DFT results

PBEsol, harmonic run on Ni3Be2Zn (space group P4/mmm) finished: ratio of the lowest phonon gap's upper edge to its lower (1 if there is no gap) by PBEsol = 1.76, zero-point energy by PBEsol = 54.7 meV per atom, vibrational entropy at 298 K by PBEsol = 131.4 J/(mol K)
PBEsol run on α-Cr, at 6 GPa finished: mean linear thermal expansion coefficient at 300 K = 5.657 10⁻⁶/K, mean Grüneisen parameter at 300 K = 1.560, heat capacity at constant pressure at 300 K = 22.31 J/(mol K), entropy at 298.15 K = 21.38 J/(mol K) [measured: Cr (Im-3m) at ambient pressure: Grüneisen parameter = 1.19, heat capacity = 23.9 J/(mol K) (300 K), standard entropy = 23.618 J/(mol K) (single crystal, 298.15 K); Cr (bcc, Im-3m) at ambient pressure: linear thermal expansion coefficient = 6.2 10⁻⁶/K (293 K)]
PBEsol run on Be1 Cd3 Te4 (space group #215) finished: mean linear thermal expansion coefficient at 300 K = 6.555 10⁻⁶/K, mean Grüneisen parameter at 300 K = 0.704, heat capacity at constant pressure at 300 K = 189.60 J/(mol K), entropy at 298.15 K = 338.00 J/(mol K)
a learned potential, quasi-harmonic to first order, at constant pressure, on a structure that the potential relaxed and DFT didn't run on B4 Cr2 Fe3 (space group #71) finished: heat capacity at constant pressure at 300 K by a learned potential = 163.8 J/(mol K)
a learned potential, harmonic, on a structure that the potential relaxed and DFT didn't run on K2 Pt1 Te2 (space group #71), element: Te finished: ratio of the lowest phonon gap's upper edge to its lower (1 if there is no gap) by a learned potential = 1, zero-point energy by a learned potential = 20.3 meV per atom, vibrational entropy at 298 K by a learned potential = 220.5 J/(mol K), mean frequency of Te's vibrations by a learned potential = 111 cm⁻¹, root-mean-square displacement of Te along one axis at 298 K by a learned potential = 0.119 Å
PET-OMat, harmonic, at constant volume, on a structure that the potential relaxed and DFT didn't run on Ca1 Fe4 Li4 O10 Zn1 (space group #1) finished: harmonic heat capacity at 298 K by a learned potential = 386 J/(mol K)
a learned potential, harmonic, on a structure that the potential relaxed and DFT didn't run on Ag1 I5 Li4 (space group #82) finished: ratio of the lowest phonon gap's upper edge to its lower (1 if there is no gap) by a learned potential = 1.14, zero-point energy by a learned potential = 28.6 meV per atom, vibrational entropy at 298 K by a learned potential = 429 J/(mol K)
PBE run on rocksalt PbSe (space group #225) finished: heat capacity at constant pressure at 300 K = 52.68 J/(mol K), entropy at 298.15 K = 106.16 J/(mol K) [measured: heat capacity = 50.2 J/(mol K) (298.15 K, evaluated compilation), standard entropy = 102.5 J/(mol K) (298.15 K, evaluated compilation)]
a learned potential, harmonic, at constant volume, on a structure that the potential relaxed and DFT didn't run on Au1 Pd3 Se1 Tl2 (space group #129) finished: harmonic heat capacity at 298 K by a learned potential = 170.8 J/(mol K)
PBEsol, quasi-harmonic to first order, at constant pressure run on P1 Rh1 Sm1 (space group #109) finished: heat capacity at constant pressure at 300 K by PBEsol = 71.7 J/(mol K)
PBEsol run on WSTe (space group F-43m) finished: lowest optical phonon at the zone centre (negative if imaginary) = 55.19 cm⁻¹, mean linear thermal expansion coefficient at 300 K = 8.561 10⁻⁶/K, mean Grüneisen parameter at 300 K = 0.985, heat capacity at constant pressure at 300 K = 70.59 J/(mol K), entropy at 298.15 K = 103.05 J/(mol K)
PBEsol run on Os (space group #194) finished: entropy at 298.15 K = 31.90 J/(mol K) [measured: standard entropy = 32.6 J/(mol K) (hcp, 298 K)]
r2SCAN+rVV10, harmonic run on Hg2 Mo1 Se2 (space group #160) finished: ratio of the lowest phonon gap's upper edge to its lower (1 if there is no gap) by r2SCAN = 1.13, zero-point energy by r2SCAN = 25.5 meV per atom, vibrational entropy at 298 K by r2SCAN = 226.0 J/(mol K)
PET-MAD, harmonic, on a structure that the potential relaxed and DFT didn't run on CuSnTaS5 (space group P21/m) finished: ratio of the lowest phonon gap's upper edge to its lower (1 if there is no gap) by a learned potential = 1, zero-point energy by a learned potential = 38.6 meV per atom, vibrational entropy at 298 K by a learned potential = 243.2 J/(mol K)
PET-OMAD-S (machine-learned potential) run on γ-MoC (space group P-6m2) finished: lowest optical phonon at the zone centre (negative if imaginary) = 577.9 cm⁻¹, mean linear thermal expansion coefficient at 300 K = 4.521 10⁻⁶/K, thermal expansion coefficient across the c axis at 300 K = 4.256 10⁻⁶/K, thermal expansion coefficient along the c axis at 300 K = 5.051 10⁻⁶/K, mean Grüneisen parameter at 300 K = 1.497, heat capacity at constant pressure at 300 K = 35.76 J/(mol K) [measured: MoC (hexagonal): linear thermal expansion coefficient = 5.76 10⁻⁶/K; MoC (phase not stated): heat capacity = 30.88 J/(mol K) (298.15 K)]
PBE run on perovskite KMgF₃ (space group #221) finished: lowest optical phonon at the zone centre (negative if imaginary) = 139.8 cm⁻¹, mean linear thermal expansion coefficient at 300 K = 19.63 10⁻⁶/K, mean Grüneisen parameter at 300 K = 1.441, heat capacity at constant pressure at 300 K = 112.00 J/(mol K), entropy at 298.15 K = 127.50 J/(mol K) [measured: Grüneisen parameter = 1.6]
a learned potential, harmonic, on a structure that the potential relaxed and DFT didn't run on As2 P1 Ru3 Zr3 (space group #189) finished: ratio of the lowest phonon gap's upper edge to its lower (1 if there is no gap) by a learned potential = 1.09, zero-point energy by a learned potential = 35.6 meV per atom, vibrational entropy at 298 K by a learned potential = 272.7 J/(mol K)
PBEsol run on β-SrCN₂ finished: entropy at 298.15 K = 86.32 J/(mol K)
r2SCAN, harmonic run on Cd1 P1 Rb1 (space group #194) finished: ratio of the lowest phonon gap's upper edge to its lower by r2SCAN (1 if there is no gap) = 1.75, zero-point energy by r2SCAN = 24.0 meV per atom, vibrational entropy at 298 K by r2SCAN = 128.4 J/(mol K)
PET-OMAD-S (machine-learned potential) run on Ba1 Fe2 P2 (space group #139) finished: lowest optical phonon at the zone centre (negative if imaginary) = 99.94 cm⁻¹, mean linear thermal expansion coefficient at 300 K = 15.23 10⁻⁶/K, mean Grüneisen parameter at 300 K = 1.584, heat capacity at constant pressure at 300 K = 110.95 J/(mol K), entropy at 298.15 K = 132.50 J/(mol K)
PET-OMAD-S (machine-learned potential) run on Heusler HfPd₂Al, at 8 GPa finished: lowest optical phonon at the zone centre (negative if imaginary) = 99.86 cm⁻¹, mean linear thermal expansion coefficient at 300 K = 10.12 10⁻⁶/K, mean Grüneisen parameter at 300 K = 2.302, heat capacity at constant pressure at 300 K = 96.60 J/(mol K), entropy at 298.15 K = 152.88 J/(mol K) [measured: HfPd2Al (cubic Heusler, Fm-3m) at ambient pressure: linear thermal expansion coefficient = 14 10⁻⁶/K (293 to 723 K, high-temperature powder x-ray diffraction)]
PBEsol, harmonic, at constant volume run on Au1 Nd1 Sb2 (space group #129) finished: harmonic heat capacity at 298 K by PBEsol = 97.6 J/(mol K)
PBEsol run on Al (space group #139) finished: mean linear thermal expansion coefficient at 300 K = 19.45 10⁻⁶/K, mean Grüneisen parameter at 300 K = 2.029, heat capacity at constant pressure at 300 K = 23.85 J/(mol K), entropy at 298.15 K = 26.88 J/(mol K) [measured: Al (Fm-3m): linear thermal expansion coefficient = 25 10⁻⁶/K, standard entropy = 28.33 J/(mol K) (298.15 K); Al (close-packed, Fm-3m): Grüneisen parameter = 2.1; Al (fcc, Fm-3m): heat capacity = 24 J/(mol K)]
PBEsol run on B2 ScCd (space group #221) finished: mean linear thermal expansion coefficient at 300 K = 12.49 10⁻⁶/K, mean Grüneisen parameter at 300 K = 1.478, heat capacity at constant pressure at 300 K = 50.20 J/(mol K), entropy at 298.15 K = 80.50 J/(mol K)